LaB6 (Pm-3m): calculated and measured properties

Volume: experiment: 10.26 Å³/atom (diffraction); 10.26 Å³/atom (diffraction) | calculated: HISS 10.06 Å³/atom; r2SCAN+D4 10.14 Å³/atom; SevenNet-l3i5 (machine-learned potential) 10.25 Å³/atom; HSE 10.14 Å³/atom; PBE0 10.13 Å³/atom; revPBE 10.4 Å³/atom; LDA 9.862 Å³/atom; GGA-PBE 10.24 Å³/atom; WC 10.08 Å³/atom; r2SCAN, at 300 K with vibrations 10.36 Å³/atom; GGA-PBEsol 10.07 Å³/atom; CHGNet 0.3.0 (machine-learned potential) 10.27 Å³/atom; r²SCAN 10.23 Å³/atom; revPBE+D3 9.96 Å³/atom
Entropy at 300 K: experiment: 83.16 J/(mol K) (standard entropy, 298 K); 83 J/(mol K) (standard entropy, cubic) | calculated: GGA-PBEsol 83.72 J/(K mol LaB6)
C44: experiment: 90.1 GPa (single crystal, 300 K, sound velocity); 84 GPa (single crystal, 200 K, ultrasonic) | calculated: optB86b-vdW 89.8 GPa; rVV10 90.4 GPa; r²SCAN 97.63 GPa; SCAN 94.3 GPa; PBE+D3 94.7 GPa; r2SCAN+rVV10 96.28 GPa; HSEsol 94.1 GPa; HSE 92.1 GPa; AM05 89.4 GPa; GGA-PBE 88.9 GPa; PBE0 88.2 GPa; revPBE+D3 95.8 GPa; GGA-PBEsol 91.46 GPa; PET-MAD-S 1.6 (machine-learned potential) 72.17 GPa
Cohesive energy: experiment: 6.249 eV per atom (atomisation enthalpy at 298 K, laser-induced fluorescence) | calculated: r2SCAN+rVV10 6.64 eV/atom; GGA-PBE 6.52 eV/atom; r²SCAN 6.5 eV/atom
C11: experiment: 453.3 GPa (single crystal, 300 K, sound velocity) | calculated: PET-OMat-S (machine-learned potential) 459.1 GPa; rVV10 463 GPa; r2SCANh 497 GPa; r²SCAN 493 GPa; revPBE 458 GPa; GGA-PBEsol 489.5 GPa; SCAN 497 GPa; LDA 506.4 GPa; r2SCAN0 506 GPa; GGA-PBE 472.4 GPa; HSE 497 GPa; AM05 488 GPa; MS2 503 GPa; PBE0 496 GPa
Electron-phonon coupling: experiment: 0.33 (by McMillan's formula, from superconducting transition temperature) | calculated: GGA-PBEsol 0.209; linear response in PBEsol 0.22; r²SCAN 0.225